We ran r2SCAN on MnP-type palladium monosilicide and found that its Fermi-level density of states is 0.25 per eV per atom. We ran r2SCAN on CsSrScF6 (space group Imma) and found that its electron effective mass along a is 2.2 m0, its conduction-band effective mass along c is 3.8 m0 and its electron mass parallel to the b-axis is 5.4 m0. We ran r2SCAN on VSn (space group I4/mmm) and found that its shear modulus of elasticity is 59.7 GPa, its tensile modulus is 146 GPa, its Poisson coefficient is 0.22, its crystal density is 7.18 g/cm3, its hydrostatic bulk modulus is 87.1 GPa and its universal elastic anisotropy index is 0.09. When Li3SrCrN3 (space group R-3) is calculated with r2SCAN, the calculated energy band gap is 0.45 eV. When BaTiO3 (space group Amm2) (+3% shear strain between [010] and [001]) is calculated with r2SCAN, the softest optical mode frequency at q = 0 (negative if unstable) is -76.17 cm⁻¹, the mean high-frequency relative permittivity is 5.309 and the long-wavelength refractive index n∞ averaged over polarisation directions is 2.304. In experiments on unstrained BaTiO3 (orthorhombic, Amm2), the refractive index is 2.395 (at 589 nm, least principal value). In experiments on unstrained BaTiO3 (tetragonal perovskite, P4mm), the electronic permittivity is 5.3 (single crystal, ellipsometry). When a neutral magnesium-on-aluminum antisite defect in CaMgAl (space group C2/m) (36 atoms per supercell) is calculated with r2SCAN+D4, the DOS near EF (about ±0.4 eV) is 0.524 states/eV per atom. When Li2ScSbSe4 (space group P2/m) is calculated with HSE06, the calculated minimum vertical gap between the valence and conduction bands is 2.00 eV, the calculated band-gap energy (incl. SOC) is 1.64 eV and the calculated lowest direct energy gap with spin–orbit effects is 1.91 eV. When La6PtAs2S3 (space group C2/m) is calculated with r2SCAN+rVV10, the nearest-neighbour La–S distance is 2.97 Å, the nearest-neighbour La–Pt distance is 2.99 Å and the nearest-neighbour La–As distance is 3.01 Å. We ran PBEsol on Ag2LiInBr2Cl4 (space group P1) (with the lattice vectors of Na2LiInBr2Cl4) and found that its softest optical mode frequency at q = 0 (negative if unstable) is 23.11 cm⁻¹, its mean high-frequency relative permittivity is 3.881 and its long-wavelength refractive index n∞ averaged over polarisation directions is 1.970. We ran r2SCAN on a (01-14) slab of Sc3Co4Pd2In3 (space group P-3m1) and found that its γ_surf is 1.55 J/m². When BaMgAu2Al2 (space group P-3m1) is calculated with r2SCAN, the electric field gradient (EFG) Vzz at barium nuclei is -9.22 ×10²¹ V/m², the Ba-site field-gradient asymmetry parameter is 0.00, the Ba NQCC (absolute value) is 52.6 MHz, the highest Ba NQR frequency is 26.3 MHz, the electric field gradient (EFG) Vzz at magnesium nuclei is 0.79 ×10²¹ V/m² and the Mg-site field-gradient asymmetry parameter is 0.00. We ran r2SCAN on EuHfO3 (space group Imma) and found that its hull distance is 6 meV per atom, its atomization energy per atom is 7.02 eV/atom, its crystal density is 9.27 g/cm3 and its formation energy E_f calculated with spin–orbit coupling (SOC) is -3.607 eV/atom. We ran r2SCAN+U on RbCoCrF6 (space group C2/m) and found that its conduction-band effective mass is 2.40 m0. We ran r2SCAN on La4RuPd2 (space group C2/m) and found that its single-crystal elastic constant C46 is -0.9 GPa. When ZrCuZn (space group Immm) is calculated with r2SCAN, the calculated energy band gap is 0.00 eV. When an oxygen vacancy in LaBiO3 (space group R3c) is calculated with the study of a defect (r2SCAN, against HSE06's band edges), the E_f(V_O) at EF = E_VBM + Eg/2 in the O-poor limit is 1.54 eV. When LiMnAu6 (space group Fm-3m) is calculated with r2SCAN, the largest local moment is 4.38 μ_B, the saturation magnetisation μ_0M_s is 0.00 T, the absolute DOS spin polarization at EF is 0.00 % and the energy gain of the FM state over the most stable alternative spin configuration is -64 meV per magnetic atom. We ran r2SCAN on CoRh3 (space group Pm-3m) and found that its Fermi-level density of states is 0.98 per eV per atom. When the (101) surface of Ca2MgPt2 (space group Immm) (ending in Ca over 2 Pt) is calculated with r2SCAN, the work function Φ is 2.38 eV. When ZrRh4Sn6 (space group I-42m) is calculated with r2SCAN, the ρλ along the worst axis is 34.5 ×10⁻¹⁶ Ω m². When Ba2SrFeO6 (space group Fm-3m) is calculated with PBEsol+SOC, the DOS near EF (about ±0.2 eV) is 0.466 states/eV per atom, the max. atomic spin moment ms is 2.283 μ_B and the maximum on-site orbital magnetic moment (absolute value) is 0.004 μ_B. We ran r2SCAN on Y2Sc (space group C2/m) and found that its electric field gradient (EFG) Vzz at scandium nuclei is 1.73 ×10²¹ V/m², its Sc-site field-gradient asymmetry parameter is 0.55, its Sc NQCC (absolute value) is 9.20 MHz and its highest Sc NQR frequency is 1.91 MHz. When BaSr2AsN (space group P4/mmm) is calculated with r2SCAN+rVV10, the real part of the dielectric function at 633 nm is 9.8 and the imaginary part of the dielectric constant at a wavelength of 633 nm is 4.7. When Ti3O3N2 (space group Cmcm) is calculated with r2SCAN, the VB1–VB2 splitting is 0.35 eV.